Computed values

fluorite-type LuH2 (Fm-3m), +2.25% biaxial strain in the (001) plane; DFT-PBEsol; room-temperature resistivity 12 μΩ-cm; vs measured: unstrained LuH2 (cubic fluorite, Fm-3m): resistivity 9.3 μΩ cm (295 K, four-probe resistivity)
YRu$_{2}$Si$_{2}$ (I4/mmm, #139), with the lattice vectors of LaRu$_{2}$Si$_{2}$; DFT-PBEsol; room-temperature resistivity 19 μΩ-cm
orthorhombic PdSi; DFT-r2SCAN; room-temperature resistivity 15 μΩ-cm; vs measured: resistivity 20 μΩ cm
RhPt$_{3}$Al$_{3}$Si (R3, #146); DFT-PBEsol; room-temperature resistivity 35 μΩ-cm
IrAgCu$_{2}$ (P3m1, #156); DFT-PBEsol; room-temperature resistivity 10 μΩ-cm
TiNbC$_{2}$ (P4/mmm, #123); DFT-r2SCAN; room-temperature resistivity 18 μΩ-cm
face-centered cubic Pd; DFT-r2SCAN; room-temperature resistivity 10 μΩ-cm; vs measured: resistivity 10.8 μΩ cm (293 K)
δ′-NbN (P6$_{3}$/mmc, #194), under biaxial strain of +2.4% in the (0001) plane, other dimensions fixed; DFT-PBEsol; room-temperature resistivity 17 μΩ-cm; vs measured: unstrained NbN (phase not stated): resistivity 60 μΩ cm (300 K, prepared by powder nitridation)